Simulation summary

- scandium phosphate (ScPO4) in Cmcm, orthorhombic: DFT (r2SCAN) heat of formation -3.11 eV atom⁻¹
- Pb2SSe2Sn in I4mm, tetragonal: DFT (PBEsol) atomic volume 26.8 Å³ per atom
- sodium alanate (NaAlH4) in P-6, hexagonal: DFT (r2SCAN) heat of formation -0.17 eV atom⁻¹ [observed: NaAlH4 (I41/a): formation enthalpy = -116 kJ/mol]
- β-vanadyl phosphate: r2SCAN+rVV10 calculated Eg^dir 2.12 eV
- Si3Sn in P-4m2, tetragonal: PW91 heat of formation 0.12 eV atom⁻¹
- F5PbSc in P4/nmm, tetragonal: r2SCAN+rVV10 heat of formation -3.53 eV atom⁻¹
- Ge2N2O in Pbcn, orthorhombic: DFT (r2SCAN) atomic volume 13.8 Å³ per atom [observed: Ge2N2O (Cmc21): volume = 13.68 Å³/atom (diffraction)]
- bismuth oxysulfide (Bi2O2S) in Pnnm, orthorhombic: r2SCAN+rVV10 heat of formation -1.11 eV atom⁻¹